Calculated properties

Compound, Space group, Case, Theory, Result, experimental value
tetragonal diplatinum silicide, -, -, DFT (r2SCAN), resistivity at 300 K (a) 4.7 μΩ cm; resistivity at 300 K (c) 3.5 μΩ cm, "Pt2Si (I4/mmm): resistivity 35.2 μΩ cm (film, 295 K, four-point probe)"
Ba₂Pd₄Ge₃As, "P4̄m2, tetragonal", -, DFT (r2SCAN), "electrons per atom (filled shells, Ge 4p) 3.0; band centre from the Fermi level (filled shells, Ge 4p) -2.84 eV; electrons per atom (filled shells, As 4s) 1.7; band centre from the Fermi level (filled shells, As 4s) -10.94 eV; electrons per atom (filled shells, As 4p) 3.8; band centre from the Fermi level (filled shells, As 4p) -3.17 eV", -
TcCl₂F₂, "Immm, orthorhombic", -, r2SCAN+rVV10, mean spins with what they induce (Tc) 2 μB, -
Ca₄Al₂Si₂O₁₁, "C2, monoclinic", holes, r2SCAN + SOC, Seebeck coefficient at 300 K (doping 1e+18 per cm³) 792 μV/K; Seebeck coefficient at 300 K (doping 1e+19 per cm³) 593 μV/K; Seebeck coefficient at 300 K (doping 1e+20 per cm³) 395 μV/K; Seebeck coefficient at 300 K (doping 1e+21 per cm³) 196 μV/K, -